SrAg4F12 (Im-3m) was studied in DFT-r2SCAN, where its cell volume per atom equals 17.1 Å3/atom.
Within WC, CoNi3Cu2Sn2 (Fmmm) is found to have a cell volume per atom of 12.8 Å3/atom.
Within r²SCAN+rVV10, Sn3GeS8 (P2/m) is found to have a cell volume per atom of 22.3 Å3/atom.
In the lab, Co (Fm-3m) shows a volume of 11.13 Å³/atom (diffraction). dhcp Co (FM ordering) was studied in DFT-PBEsol, where its cell volume per atom equals 10.4 Å3/atom.
Ba3Pt2Zn2As4 (P-3m1) was studied in DFT-r2SCAN, where its cell volume per atom equals 25.2 Å3/atom.
Within DFT-r2SCAN, Sc2MnNi3 (P6_3/mmc) is found to have a cell volume per atom of 14.2 Å3/atom.
Within DFT-r2SCAN, FeIrB (Fdd2) is found to have a cell volume per atom of 11.7 Å3/atom.
Ca3Ga2Si4 (C2/m) was studied in DFT-r2SCAN, where its cell volume per atom equals 21.0 Å3/atom.